When Mn2Rb3Br2Cl5 (I4/mmm) is calculated with r²SCAN+U+rVV10, the mean force-constant self-term for Rb is 25 N/m, the mean force-constant self-term for Mn is 84 N/m, the mean force-constant self-term for Br is 39 N/m and the mean force-constant self-term for Cl is 55 N/m.
When PtPd4Sr (Cmmm) is calculated with r²SCAN, the Sr 4d PDOS at EF (states/eV/Sr atom) is 0.18, the Pd 4d PDOS at EF (states/eV/Pd atom) is 0.85 and the Pt 5d PDOS at EF (states/eV/Pt atom) is 0.89.
We ran r²SCAN on orthorhombic Bi2SiO5 (Cmc21) (ε_biax = -0.5% in the (100) plane) and found that its length of lattice vector a is 15.29 Å, its unit cell dimension b is 5.462 Å, its c-axis length is 5.314 Å, its mass density is 7.874 g/cm^3, its mean NN distance is 1.893 Å and its shortest Si–neighbor distance in the first coordination shell is 1.609 Å. Measurements on Bi2SiO5 (Cmc21) find a = 15.19, c = 5.314 Å (on the paper's own axes).
When GeAs2O7 (P21) is calculated with r²SCAN+rVV10, the DOS effective mass of electrons mde is 0.43 m_0, the DOS effective mass md* for holes is 9.79 m_0, the smallest splitting between the lowest and next conduction bands near the conduction band minimum is 1.97 eV, the minimum directional electron effective mass is 0.40 m_0, the electron effective mass in the heaviest direction is 0.46 m_0 and the energy separation between the CBM and the opposite-spin conduction band edge is 0.00 eV.
We ran r²SCAN+SOC on free carriers (electrons) in BiAgY4S8 (R3m) and found that its thermopower at 300 K for a doping level of 1e+18 cm⁻³ is -499 μV K⁻¹, its thermopower at 300 K for a doping level of 1e+19 cm⁻³ is -305 μV K⁻¹, its thermopower at 300 K for a doping level of 1e+20 cm⁻³ is -142 μV K⁻¹ and its thermopower at 300 K for a doping level of 1e+21 cm⁻³ is -60 μV K⁻¹.
When the Cd 3d core level of ordered Cd0.875Zn0.125Te (F-43m) (reference: cadmium, in space group 194) is calculated with r²SCAN, the binding energy relative to the valence band maximum is 404.63 eV, the XPS chemical shift is -0.57 eV, the ΔBE (initial-state contribution) is -1.37 eV and the final-state contribution to the CLS is 0.80 eV.
We ran r²SCAN on Ni9InAl2 (P4/mmm) and found that its optical absorption per unit volume of a small spherical particle in water between 400 and 700 nm is 18 μm²/μm³ and its optical absorption per unit volume of a small spherical particle in water between 700 and 1350 nm is 3.2 μm²/μm³.
We ran HSE06 on CsHS2O6F2 (C2/c) and found that its calculated bandgap energy is 7.8 eV.